No
First ionization potential: 6.63 eV

Cm
First ionization potential: 5.99 eV